Simulation summary

Cs3RbHg2Cl8 (cesium rubidium mercury chloride) (P-3m1) by r2SCAN+rVV10 → n(Cs 5p) per atom summed over filled states 6.0, DOS-weighted average of E − E_VBM over occupied Cs 5p states -6.44 eV, n(Rb 4p) per atom summed over filled states 6.0, DOS-weighted average of E − E_VBM over occupied Rb 4p states -8.55 eV, n(Hg 5d) per atom summed over filled states 10, DOS-weighted average of E − E_VBM over occupied Hg 5d states -4.94 eV
Mn2Pt10AsP (I4/mmm), spins alternating (101) planes by TPSS (remark: doubtful: it includes the strain energy of another functional's geometry) → energy referenced to the solution from a ferromagnetic initial guess 78.54 meV per Mn atom
NiMn(SeO4)2 (P-3m1) by DFT-HSE06 → largest unsigned sphere-projected magnetic moment among manganese sites 4.42 μ_B, largest unsigned sphere-projected magnetic moment among nickel sites 1.74 μ_B
AgCuHgSiSe4 (I-4), holes by HSE06+SOC → max. power factor/τ (T = 300 K) 18 ×10¹⁰ W/(m K² s), max. power factor/τ (T = 600 K) 53 ×10¹⁰ W/(m K² s), max. power factor/τ (T = 900 K) 79 ×10¹⁰ W/(m K² s)
CoCrZrO5 (cobalt chromium zirconium oxide) (P4/nmm) by r2SCAN+U → V/N 13 Å3/atom
BiInO2 (bismuth indium oxide) (P6_3/mmc) by DFT-r2SCAN → magnitude of the In quadrupole coupling constant 157 MHz, position of the highest-frequency peak in the indium NQR spectrum 26.2 MHz, principal component of the electric field gradient at the oxygen site 0.51 ×10²¹ V/m², O-site field-gradient asymmetry parameter 0.00, magnitude of the O quadrupole coupling constant 0.316 MHz, position of the highest-frequency peak in the oxygen NQR spectrum 0.095 MHz
Y3CuSiS7(10-10) surface (P6_3), S termination above S and Y, from the bulk band edges by DFT-r2SCAN → CBM depth below vacuum 3.8 eV
Mg3RhIn3Ge2 (P-62m) by DFT-r2SCAN → formation energy per atom -0.2 eV per atom
Rh2VGe (rhodium vanadium germanide) (Pmmn) by r2SCAN+SOC → V orbital moment for magnetization along the c axis 0.001 μ_B
Rh2ZrIn intermetallic (Fm-3m) by DFT-r2SCAN → average Bader charge of Rh -1.05 e, average Bader charge of Zr 1.70 e, average Bader charge of In 0.40 e
ZnMnSn2O6 (R3), at 300 K by r2SCAN+U → lattice thermal conductivity (k_L) 6.2 W/(m K), isotope-pure lattice thermal conductivity (LTC) 6.3 W/(m K), phonon thermal conductivity κ_ph in grains of size 100 nm 3.9 W/(m K), lattice component of thermal diffusivity 2.3 mm²/s, C_V/V 2.76 MJ/(m³ K), anharmonic phonon linewidth as a percentage of phonon frequency (weighted by heat capacity) 2.3
SrPbMo2O8 (I-4), +1.6% uniaxial strain along [001] by DFT-HSE06 → theoretical E_g (direct) 4.747 eV, energy relative to the unstrained structure 0.700 meV per atom, uniaxial stress (tension positive) 1.113 GPa
SnSF2 (P-6m2) by r2SCAN+rVV10 → V/N 20 Å3/atom
RbCuC2 (rubidium copper carbide) (P4_2/mmc) by BEEF-vdW → V/N 27 Å3/atom [experiment: volume = 25.13 Å³/atom (diffraction)]
ordered Ga0.5Al0.5N (R3m) by SCAN+rVV10 → V/N 11 Å3/atom
PdCuGa2 (P4/mmm) by DFT-r2SCAN → shortest Cu–Ga distance 2.60 Å, shortest Pd–Ga distance 2.66 Å